Calculations on C₁₂H₁₆AuS₈ (P1) with r2SCAN+rVV10 yield a volume per atom of 12 Å³/atom. Experimentally, it has a volume of 12.58 Å³/atom (293 K, diffraction).
With r2SCAN, we obtain for TiNi₇Sb₂As₂ (I4/mmm) a volume per atom of 15 Å³/atom.